Within DFT-r2SCAN, ordered Zr₀.₅Ti₀.₅NiCuIn in P4̄m2 is found to have an average volume per atom of 15.1 Å^3/atom.
Within DFT-r2SCAN, CoCu₃Pt₁₂ in P4/mmm is found to have a Fermi-level DOS projected onto Co 3d orbitals (per eV per Co atom) of 0.49, a Fermi-level DOS projected onto Pt 5d orbitals (per eV per Pt atom) of 0.81 and a Fermi-level DOS projected onto Cu 3d orbitals (per eV per Cu atom) of 0.26.
ordered La₃SiTe₁.₅S₀.₅ in C2/m was studied in r²SCAN+rVV10, where its (ρλ)_max (worst transport axis) equals 38.0 ×10⁻¹⁶ Ω m².
Within DFT-r2SCAN, RhV2S4 in C2/m is found to have a Weiss temperature of -283 K.
ordered Ga₀.₆Al₀.₄ in P1̄ was studied in DFT-r2SCAN, where its interband contribution to ε2 at 0.5 eV equals 282, its interband contribution to ε2 at 0.75 eV equals 138, its interband contribution to ε2 at 1 eV equals 99, its interband contribution to ε2 at 1.25 eV equals 63, its interband contribution to ε2 at 1.5 eV equals 39 and its interband contribution to ε2 at 2 eV equals 18.
Within DFT-PBEsol, BaCu₃O₄ in Cmmm (-2.25% uniaxial strain along [100], other dimensions held) is found to have a N(E) within ~0.2 eV of EF of 0.333 states/eV per atom, a spin polarisation near the Fermi level of 1.97 % and a longitudinal stress in uniaxial tension (+) or compression (−) of -6.283 GPa.
Within DFT-r2SCAN, AgCaLaY in P4mm is found to have a modulus of rigidity (G) of 18.1 GPa, a Young's modulus E of 45.8 GPa, a Poisson's ratio (μ) of 0.26, a mass density of 4.96 g/cc, a hydrostatic bulk modulus of 32.2 GPa and a universal anisotropy factor AU of 0.32.
Within PET-OMAD-S (machine-learned potential), KTaO3 in Pm-3m (started as P4mm) is found to have a bulk modulus of 193 GPa. Measurements on it find a bulk modulus of 235 GPa (cubic perovskite, adiabatic).
The (010) surface of MgNb2O4 in Pbcm (ending in half a plane of Mg over 2 O, 2 Nb, 2 O, Mg and 2 O, from the bulk band edges) was studied in DFT-r2SCAN, where its E_vac − E_CBM equals 0.61 eV.
Within r²SCAN+rVV10, C₁₆H₂₄CoN₂O₁₄S₂ in P1̄ is found to have a nitrogen electric field gradient (Vzz) of -2.53 ×10²¹ V/m², a ηQ(N) of 0.32, a magnitude of the N quadrupole coupling constant of 1.25 MHz, a highest-frequency N NQR line of 1.04 MHz, a cobalt electric field gradient (Vzz) of 10.1 ×10²¹ V/m² and a ηQ(Co) of 0.80.
rankinite (tricalcium disilicate) was studied in DFT-r2SCAN, where its frequency of the strongest IR mode equals 957 cm⁻¹, its intensity of the strongest IR band equals 1065 km/mol, its ΣI_IR equals 7605 km/mol and its highest polar LO phonon frequency equals 1057 cm⁻¹.
Within r²SCAN+rVV10 with HSE06 band edges, a vacancy on the Al sublattice (V(Al)) in Al₂As₄Sr₃ in C2/c (in the growth that favours it most) (remark: further charges may be stable) is found to have an energy of formation for net charge -3 with the electron chemical potential at the VBM of 4.16 eV.
Within r²SCAN+rVV10, Ag₄Cl₅ in P1̄ is found to have a hyperbolic bandwidth of 0.22 eV and an average interband contribution to Im(ε) in the 800–2500 nm range of 3.3.
Within DFT-HSE06, CGaGeNOZn in P3m1 is found to have a calculated direct gap Eg^dir of 2.11 eV and a mass density of 5.89 g/cc.
HfZr3O8 in C222 (on the lattice of HfTi3O8) was studied in HSE06+BSE, where its refractive index at 589 nm including excitonic effects equals 2.069.
Within r²SCAN+rVV10 with HSE06 band edges, an O substitutional on Cl (O(Cl)) in Cl₆Cs₂LiSc in R3̄m (site 18h at 0.16 0.84 0.04) is found to have a ZPL of the conduction-band-to-defect transition (initial charge state 0) of 3.83 eV, a lattice relaxation energy for electron capture by the 0 charge state of 1.44 eV, an average phonon energy ⟨ħω⟩ for electron trapping at a defect of charge 0 of 44 meV, a Huang–Rhys factor (lower bound) for electron capture in the 0 charge state of 32.5, a configuration-coordinate crossing-point barrier for electron capture by the 0 charge state of 0.99 eV and a luminescence band maximum for radiative capture of an electron by the defect with charge 0 of 2.39 eV.
The 193Ir Mössbauer spectrum of Sr3Cu2IrO9 in P-3m1 was studied in DFT-r2SCAN, where its Ir Mössbauer isomer shift with respect to iridium metal equals 0.80 mm/s.
AuY₂Zn in P4/mmm was studied in DFT-HSE06, where its softest optical mode frequency at q = 0 (negative if unstable) equals 73.19 cm⁻¹.
PPd₃Sr in P4/nmm was studied in DFT-r2SCAN, where its bulk modulus equals 108 GPa.
AsBeLi in P4/nmm (at 300 K) was studied in DFT-r2SCAN, where its lattice thermal conductivity (kL) equals 8.2 W m⁻¹ K⁻¹, its lattice thermal conductivity κ_pure of isotopically pure material equals 8.2 W m⁻¹ K⁻¹, its lattice thermal conductivity at a crystallite size of 100 nm equals 5.8 W m⁻¹ K⁻¹, its lattice contribution to the thermal diffusivity equals 3.3 mm²/s, its isochoric heat capacity per unit volume equals 2.44 MJ/(m³ K) and its heat-capacity-weighted mean anharmonic linewidth relative to frequency (%) equals 2.8.
Within r²SCAN with HSE06 band edges, V3Si on Si(001), with segregated Ge (remark: this method failed its lab check) is found to have an n-type Schottky barrier of 0.46 eV and a p-type Schottky barrier of 0.66 eV.
Within DFT-HSE06, Nb₃Te₆Ti in P6₃22 is found to have a calculated band-gap energy of 0.00 eV.
Within MS1, T′-lanthanum cuprate in I4/mmm is found to have an average volume per atom of 14.4 Å^3/atom. Measurements on La2CuO4 (Cmce) find a volume of 13.63 Å³/atom (diffraction).
Within DFT-r2SCAN, RbPO₃ (rubidium metaphosphate) in Immm is found to have a formation energy from the elements of -2.32 eV per atom. As measured, RbPO3 (P21/c) has a formation enthalpy of -1237 kJ/mol, or -2.565 eV/atom (298.15 K, National Bureau of Standards evaluation of decomposition pressures).